Computed values

GaPd<sub>6</sub>Mg<sub>12</sub> in R-3 was studied in DFT-r2SCAN, where its absorption of a small sphere in water (400 to 700 nm) equals 23 μm²/μm³ and its absorption of a small sphere in water (700 to 1350 nm) equals 3.0 μm²/μm³. Ga<sub>3</sub>RuCa<sub>3</sub> in C2/m was studied in DFT-r2SCAN, where its shear modulus equals 25.6 GPa, its Young's modulus equals 65.1 GPa, its Poisson ratio equals 0.27, its density equals 4.34 g/cm³, its hydrostatic bulk modulus equals 47.5 GPa and its universal anisotropy index equals 0.47. Measurements on FePd3 (Pm-3m) find a saturation moment per atom of 1.09 μB (experimental moment per formula unit). FePd3 in P63/mmc was studied in r2SCAN + SOC, where its magnetic anisotropy constant equals 0.12 MJ/m³, its magnetic anisotropy energy equals 0.042 meV per magnetic atom, its magnetic anisotropy field equals 0.34 T, its magnetic hardness parameter equals 0.44, its bound on the energy product equals 143 kJ/m³ and its spin magnetisation equals 0.87 T. Within DFT-r2SCAN, the Ga<sub>2</sub>BaSi<sub>2</sub>O<sub>8</sub>(11-1) surface in C2/c (outermost layer GaSi, subsurface 2 O, from the bulk band edges) is found to have a surface ionization energy of 7.21 eV. Ti<sub>2</sub>Ca<sub>2</sub>BaO<sub>7</sub> in I4/mmm was studied in DFT-HSE06, where its calculated least direct gap equals 3.54 eV and its calculated band gap with spin-orbit coupling equals 3.25 eV. Bi<sub>3</sub>Ag<sub>4</sub>Cd<sub>4</sub>Sb in I4mm (at the lattice parameters of Mg<sub>4</sub>Ag<sub>4</sub>Bi<sub>3</sub>Sb) was studied in DFT-r2SCAN, where its density of states within about 0.4 eV of the Fermi level equals 0.309 states/eV per atom, its shear modulus (Hill average) equals 10.59 GPa, its Young's modulus (Hill average) equals 30.27 GPa, its elastic constant C11 equals 81.06 GPa, its elastic constant C12 equals 60.80 GPa and its elastic constant C13 equals 67.80 GPa. monoclinic CrI<sub>3</sub> (at T = 300 K) was studied in r2SCAN+U+rVV10, where its lattice thermal conductivity within one 100 nm grain (a) equals 2.4 W/(m K), its lattice thermal conductivity within one 100 nm grain (b) equals 2.3 W/(m K) and its lattice thermal conductivity within one 100 nm grain (c) equals 0.65 W/(m K). Within r2SCAN+rVV10, ordered CsNa<sub>0.5</sub>Li<sub>0.5</sub>Se in Ibam is found to have a field gradient Vzz (Cs) of 2.56 ×10²¹ V/m², a field gradient's asymmetry (Cs) of 0.77, a quadrupole coupling size (Cs) of 0.212 MHz, a highest NQR line (Cs) of 0.043 MHz, a field gradient Vzz (Na) of 0.78 ×10²¹ V/m² and a field gradient's asymmetry (Na) of 0.57. CePbNa<sub>2</sub>Br<sub>8</sub> in P2/m was studied in r2SCAN+rVV10, where its mean Bader charge (Na) equals 0.88 e, its mean Bader charge (Pb) equals 1.23 e, its mean Bader charge (Ce) equals 2.06 e and its mean Bader charge (Br) equals -0.63 e. Within r2SCAN+D4, CoLaGe<sub>3</sub> in I4mm is found to have a formation energy of -0.59 eV/atom. Within DFT-r2SCAN, MgSrS<sub>2</sub>O<sub>8</sub> in P-3m1 is found to have a formation energy of -2.27 eV/atom. Cu<sub>3</sub>Ca<sub>2</sub>O<sub>5</sub> in Cmmm was studied in r2SCAN+U with independent particles and r2SCAN+U's gap, where its electronic permittivity by independent particles equals 6.35, its absorption coefficient at 589 nm equals 30.05 per μm and its limiting solar efficiency of a film 30 nm thick equals 12.7 %. La4SbP2Se in P2/m (on the lattice of La4AsP2Se) was studied in DFT-HSE06, where its density of states within about 0.2 eV of the Fermi level equals 0.246 states/eV per atom. Within DFT-PBEsol, Sn<sub>2</sub>GaFe<sub>3</sub> in P6/mmm is found to have a bulk modulus of 130 GPa. Within DFT-r2SCAN, La5RuGe2 in Pbam is found to have a formation energy of -0.71 eV/atom. Zn<sub>3</sub>CuBa<sub>2</sub> in Fmmm was studied in DFT-r2SCAN, where its absorption of a small sphere in water (400 to 700 nm) equals 39 μm²/μm³ and its absorption of a small sphere in water (700 to 1350 nm) equals 5.3 μm²/μm³. Within DFT-r2SCAN, Ga<sub>3</sub>Ru in P4<sub>2</sub>/mnm is found to have a formation energy of -0.40 eV/atom. Within DFT-r2SCAN, ordered Y<sub>3</sub>PSe<sub>0.5</sub>S<sub>1.5</sub> in C2/m is found to have an electrons per atom (filled shells, Y 4d) of 2.1, an electrons per atom (filled shells, P 3p) of 3.9, a band centre from the Fermi level (filled shells, P 3p) of -3.54 eV, an electrons per atom (filled shells, Se 4p) of 4.6, a band centre from the Fermi level (filled shells, Se 4p) of -5.05 eV and an electrons per atom (filled shells, S 3p) of 4.7. Within r2SCAN + SOC, electron transport in Al<sub>2</sub>GeSe in I-42d is found to have a Seebeck coefficient at 600 K (doping 1e+18 per cm³) of -549 μV/K, a Seebeck coefficient at 600 K (doping 1e+19 per cm³) of -353 μV/K, a Seebeck coefficient at 600 K (doping 1e+20 per cm³) of -175 μV/K and a Seebeck coefficient at 600 K (doping 1e+21 per cm³) of -60 μV/K. Hole carriers in Be<sub>2</sub>La<sub>2</sub>GeO<sub>7</sub> in P-42<sub>1</sub>m was studied in HSE06 + SOC, where its Seebeck coefficient at 900 K (doping 1e+18 per cm³) equals 752 μV/K, its Seebeck coefficient at 900 K (doping 1e+19 per cm³) equals 554 μV/K, its Seebeck coefficient at 900 K (doping 1e+20 per cm³) equals 356 μV/K and its Seebeck coefficient at 900 K (doping 1e+21 per cm³) equals 167 μV/K. Within DFT-r2SCAN, the PdBa<sub>2</sub>(0001) surface in P-3m1 is found to have a work function of 2.37 eV. Within DFT-r2SCAN, BaPdP in P63/mmc is found to have a shear modulus (Hill average) of 30.03 GPa, a Young's modulus (Hill average) of 79.20 GPa, an elastic constant C11 of 125.3 GPa, an elastic constant C12 of 75.52 GPa, an elastic constant C13 of 38.34 GPa and an elastic constant C33 of 110.9 GPa. Within DFT-r2SCAN, Cu<sub>3</sub>ErBa<sub>2</sub>O<sub>7</sub> in Pmmm is found to have a net moment without 4f moments of 0.00 μB per formula unit. Al<sub>4</sub>Au<sub>3</sub>IrLa<sub>2</sub> in P-4m2 was studied in DFT-r2SCAN, where its states at the Fermi level equals 0.52 per eV per atom. Within r2SCAN+rVV10 with HSE06 band edges, a H interstitial in InAsSe<sub>3</sub> in C2/m (Δμ at the growth limit of lowest defect ΔH<sub>f</sub>) is found to have a formation energy with Fermi level at valence band top (charge +1) of 0.46 eV and a formation energy with Fermi level at valence band top (charge -1) of 1.66 eV. ZrGeTe<sub>3</sub> in Pnma was studied in r2SCAN+rVV10, where its electron mass (along b) equals 0.17 m_e, its electron mass (along c) equals 2.2 m_e and its electron mass (along a) equals 3.7 m_e. Within r2SCAN+U, MnAcBaO<sub>4</sub> in I4mm is found to have a resistivity times mean free path along worst axis of 971 ×10⁻¹⁶ Ω m² and a spin polarisation of current of 100 %. Within DFT-HSE06, AlGa<sub>2</sub>Mn<sub>3</sub> in Cmmm is found to have a calculated band gap of 0.00 eV. Within DFT-r2SCAN, ordered Mg<sub>0.5</sub>Hg<sub>0.5</sub>Te in R3m is found to have a density of 5.76 g/cm³, an energy above competing phases of 11 meV/atom and a cohesive energy of 2.30 eV/atom. Within DFT-PBEsol, Ga<sub>3</sub>Ti<sub>10</sub>Sb<sub>3</sub> in Fmm2 is found to have a logarithmic mean energy of the phonons that couple of 18.6 meV, a London penetration depth without defects of 110 nm, a coherence length without defects of 1699 nm and a product of λ and the phonons' mean square energy of 176 meV². Within DFT-r2SCAN, Sc4AlC2S in P-6m2 is found to have a unscreened plasma energy of free electrons of 3.16 eV, a least unscreened plasma energy over polarisations of 0.15 eV, a lowest plasmon of 7.04 eV, a sunlight absorbed by an opaque piece of 57 %, a daylight through a 10 nm film of 37 % and a width of hyperbolic range of 0.29 eV. amorphous Al<sub>2</sub>O<sub>3</sub>-ZrO<sub>2</sub>-HfO<sub>2</sub> (molar ratio 40.8:49.3:9.9) was studied in r2SCAN+rVV10 (remark: a learned potential made the glass), where its Cahill-Pohl minimum thermal conductivity at 300 K equals 1.2 W/(m K), its Cahill-Pohl minimum thermal conductivity at high temperature equals 1.5 W/(m K), its longitudinal speed of sound equals 6.51 km/s and its transverse speed of sound equals 3.46 km/s.